Simulation summary

1. BaGeP2 (#122), NSP calculation: DFT (PBE) D_calc 4.28 g cm⁻³, E_coh per atom 3.74 eV atom⁻¹
2. AlB2N3 (#119): MS2 electron band mass 0.43 m₀
3. fcc silver, (001) biaxial strain, ε_∥ = -3%, ε_⊥ = 0: SCC-DFTB (tight binding) calculated bandgap 0.00 eV [observed: unstrained Ag (Fm-3m): band gap = 0 eV (a metal, no gap)]
4. ordered Zn0.5Cd0.5Se0.5Te0.5 (#25): r2SCAN meta-GGA calculated bandgap 1.04 eV